rhombohedral In2ZnS4, +1.5% biaxial strain in the (0001) plane by r2SCAN+D3(BJ) (remark: without LO-TO splitting) → highest-frequency Γ mode without LO–TO splitting 368 1/cm
Ta3Cu in Pm-3n by GGA-PBEsol (remark: without LO-TO splitting) → highest-frequency Γ mode without LO–TO splitting 251 1/cm
WTi2 in I4/mmm, +3% biaxial strain in the (001) plane by GGA-PBEsol (remark: without LO-TO splitting) → highest-frequency Γ mode without LO–TO splitting 288 1/cm
LiC5H3O2N4·2H2O in P1 by r2SCAN+rVV10 (remark: without LO-TO splitting) → highest-frequency Γ mode without LO–TO splitting 3458 1/cm
ordered Sc0.5In0.5N in P4/nmm by GGA-PBEsol (remark: without LO-TO splitting) → highest-frequency Γ mode without LO–TO splitting 588 1/cm
ordered Sr0.25Ca0.75S in P4/mmm, -0.75% uniaxial strain along [110] by GGA-PBEsol (remark: without LO-TO splitting) → highest-frequency Γ mode without LO–TO splitting 284 1/cm
Al3PtNb2 in Cmmm, +1% biaxial strain in the (001) plane by PET-OMAD-S (machine-learned potential) (remark: without LO-TO splitting) → highest-frequency Γ mode without LO–TO splitting 344 1/cm
FeSi2 in P4/mmm, +2% uniaxial strain along [001] by LDA (remark: without LO-TO splitting) → highest-frequency Γ mode without LO–TO splitting 524 1/cm
Sr3ZrTi2O9 in P-3m1 by r²SCAN (remark: has imaginary modes; without LO-TO splitting) → highest-frequency Γ mode without LO–TO splitting 853 1/cm
Sc3S4 in Cmmm by LDA (remark: without LO-TO splitting) → highest-frequency Γ mode without LO–TO splitting 361 1/cm
wurtzite CdO by r²SCAN (remark: without LO-TO splitting) → highest-frequency Γ mode without LO–TO splitting 437 1/cm; vs experiment: CdO (rocksalt, Fm-3m): highest zone-centre phonon 262 cm⁻¹ (infrared measurements)
InB3P2As2 in P3m1 by r²SCAN (remark: without LO-TO splitting) → highest-frequency Γ mode without LO–TO splitting 771 1/cm